First-principles data

PET-OMAD-S (machine-learned potential) gives wurtzite boron monophosphide (BP) (at 8 GPa) a frequency of the lowest Γ-point optical mode (negative values denote imaginary frequencies) of 178.4 cm^-1, an isotropically averaged linear thermal expansion coefficient (TEC) at room temperature of 1.609 ×10⁻⁶ K⁻¹, an in-plane (⊥ c) coefficient of linear thermal expansion at room temperature of 0.935 ×10⁻⁶ K⁻¹, a c-axis coefficient of thermal expansion (CTE) at room temperature of 2.955 ×10⁻⁶ K⁻¹, a Grüneisen constant γ at room temperature of 0.425 and a CP(T = 300 K) of 29.14 J/(mol K). As measured, BP (F-43m) at ambient pressure has a linear thermal expansion coefficient of 2.94 10⁻⁶/K (300 K, handbook value) and a linear thermal expansion coefficient of 2.9 10⁻⁶/K (300 K). As measured, BP (zincblende, F-43m) at ambient pressure has a linear thermal expansion coefficient of 3.65 10⁻⁶/K and a heat capacity of 7.5 cal/(mol K).